phonons alone in PBEsol, with the spins held in order, at 300 K run on MnFeNi6 in P4/mmm finished: electron-phonon resistivity ρe-ph at T = 300 K = 2.90 μΩ-cm, electronic mean free path ℓ (300 K, phonon scattering only) = 49.9 nm
r2SCAN meta-GGA run on Ba5Sr7 in Pmm2, No. 25 finished: electron population outside the atomic regions per formula unit = 0.62
r²SCAN+rVV10 run on SnGeSe2 in Pmc21, at 600 K finished: force from third-order IFCs as % of that from second-order IFCs at classical thermal displacements = 30, four-phonon share of heat-carrying phonon scattering in per cent = 22, 100 × κC/(κP + κC) = 12
r²SCAN+rVV10 run on amorphous Ge32S38Te30 (remark: a learned potential made the glass) finished: isochoric specific heat capacity from harmonic phonons at 500 K = 0.328 J g⁻¹ K⁻¹, isochoric specific heat capacity from harmonic phonons at 600 K = 0.331 J g⁻¹ K⁻¹
r²SCAN+U run on CrO6TiW in P42nm, No. 102 finished: V/N = 10.6 Å³/atom
r2SCAN meta-GGA run on Ga3In2 in R-3m, No. 166 finished: bare Drude plasma energy = 9.61 eV, minimum unscreened plasma energy over polarizations = 8.50 eV, energy of the lowest-lying plasmon = 12.36 eV, −ε′/ε″ (633 nm) = 1.2, solar-weighted absorptance of an optically thick sample = 15 %, VLT (10 nm film) = 10 %
r²SCAN+rVV10 run on Al(111) on Al2O3(0001) (corundum structure) (remark: this method failed a lab check: a work of adhesion's change between two substrates) finished: work of interfacial separation per unit area = 0.91 J/m2, work of adhesion (lesser of the work of separation and twice the metal surface energy) = 0.91 J/m2, angle of contact = 97 °; vs measured: Al on Al2O3: work of adhesion 0.95 J/m² (liquid metal, at metal's melting point)
SevenNet-0 (machine-learned potential) run on fluorite-type NiSi2 finished: formation energy = -0.37 eV atom⁻¹; vs measured: formation enthalpy -85.8 kJ/mol
HSE06 + SOC run on hexagonal Na3P in P63/mmc finished: intrinsic a-axis thermopower at 600 K = -708 uV/K, intrinsic a-axis thermopower at 900 K = -443 uV/K, thermopower S (undoped, c direction, 600 K) = -863 uV/K, thermopower S (undoped, c direction, 900 K) = -571 uV/K
r2SCAN meta-GGA run on C2Sc3Sn2Zr in P3m1, No. 156 finished: mean Bader charge on scandium atoms = 1.63 e, mean Bader charge on zirconium atoms = 1.67 e, mean Bader charge on tin atoms = -1.05 e, mean Bader charge on carbon atoms = -2.23 e
HSE06 hybrid DFT run on fluorite CaF2, +1% axial strain in the [110] direction finished: calculated Eg (direct) = 9.673 eV; vs measured: unstrained CaF2 (Fm-3m): smallest direct gap 12.1 eV (far-UV reflectance)
r2SCAN meta-GGA run on BiNbO4 in P-1, at 300 K finished: κph ∥ a = 2.0 W/mK, κL along b = 1.9 W/mK, lattice thermal conductivity along the c axis = 1.7 W/mK
r2SCAN meta-GGA run on Ti4NbPt5 in P4/mmm finished: V/N = 15.5 Å³/atom
r2SCAN meta-GGA run on GePtSiZr in Pmn21, No. 31 finished: average DOS within approximately ±0.2 eV of the Fermi level = 0.318 states/eV per atom
r2SCAN meta-GGA run on Cu2PS3 in Imm2, No. 44 finished: plasma frequency = 3.21 eV, √⟨v_F²⟩ = 6.14 ×10⁵ m/s, ρ0λ product = 42.2 ×10⁻¹⁶ Ω m², lowest Drude plasma frequency = 0.61 eV, largest principal plasma frequency = 5.49 eV, resistivity–mean free path product along the best axis = 15.8 ×10⁻¹⁶ Ω m²
r2SCAN meta-GGA run on sulvanite-type Cu3Se4Ta finished: mean Bader atomic volume of copper = 15.0 Å^3, mean Bader atomic volume of tantalum = 14.3 Å^3, mean Bader atomic volume of selenium = 30.7 Å^3